Measurements on Cs2NaYCl6 (Fm-3m, Z = 4, X-ray powder diffraction) yield a unit cell volume of 1236 Å³.
Measurements on Ba10(ReO5)6I2 (apatite, P63cm, 48 atoms per cell) yield a unit cell volume of 804.8 Å³.
By experiment, one obtains for ReSi2 (MoSi2 type, I4/mmm, 6 atoms per cell, 298 K) a unit cell volume of 75.25 Å³.
Measurements on Na2B(OH)4Cl (teepleite, P4/nmm, Z = 2) yield a unit cell volume of 255.6 Å³.
By experiment, one obtains for YbB6 (D2_1 (CaB6 type), Pm-3m, 7 atoms per cell) a unit cell volume of 70.44 Å³.
Measurements on Li2CN2 (I4/mmm, Z = 2, diffraction) yield a unit cell volume of 117.8 Å³.
By experiment, one obtains for Ir2Sc (C15, Fd-3m, Z = 8) a unit cell volume of 396.7 Å³.
Measurements on W (β, A15, Pm-3n, 8 atoms per cell, 293 K) yield a unit cell volume of 128.7 Å³.
By experiment, one obtains for C4H3O2 (P-1, Z = 4, 298 K, diffraction) a unit cell volume of 354.7 Å³.
By experiment, one obtains for CsPd2F5 (Imma, 32 atoms per cell, diffraction) a unit cell volume of 544.8 Å³.
By experiment, one obtains for Nb3Sn (Pm-3n, 8 atoms per cell, powder, Debye-Scherrer X-ray diffraction) a unit cell volume of 148.9 Å³.
By experiment, one obtains for BaAgP (P63/mmc, Z = 2, diffraction) a unit cell volume of 154.5 Å³.